| Compound | Space group | Case | lab value | Method | Remark | Result |
|---|---|---|---|---|---|---|
| rhombohedral SnB3 | R-3m, no. 166 | - | - | r²SCAN | - | lowest optical phonon at the zone centre (negative if imaginary) 138.2 cm⁻¹ |
| tetragonal HgBeS2 | P-4m2, no. 115 | - | - | GGA-PBEsol | doubtful | mean electronic relative permittivity 7.741; long-wavelength refractive index (mean over directions) 2.782 |
| trigonal Al2GaN3 | P3m1, no. 156 | -3% isotropic strain within the (0001) plane | Al2GaN3 (alloy, P63mc): band gap = 4.87 eV (film, optical transmittance and reflectance) | GW (G0W0 from PBE) | - | calculated smallest direct gap 4.541 eV |
| orthorhombic calcium zirconate | - | - | density = 4.621 g/cm³ (perovskite type, X-ray cell volume) | r²SCAN | - | density 4.62 g/cm³; energy above competing phases -20 meV/atom; cohesive energy 6.85 eV/atom |
| trigonal Cd2BaP2 | P-3m1, no. 164 | - | - | r²SCAN | - | formation energy -0.8 eV per atom |
| zincblende cadmium sulfide | - | under 8 GPa | CdS (P63mc) at ambient pressure: electron mass = 0.2 m_e (300 K) | GGA-PBEsol | - | mean electron effective mass 0.13 electron masses |
| hcp lanthanum | - | under 4 GPa | - | WC | - | density of states within about 0.2 eV of the Fermi level 1.532 states/eV per atom; mean Fermi velocity 3.962 10⁵ m/s |
| V2Ta Laves phase | Fd-3m, no. 227 | +3% isotropic strain within the (001) plane | - | r²SCAN | - | resistivity at 300 K 98 μΩ cm |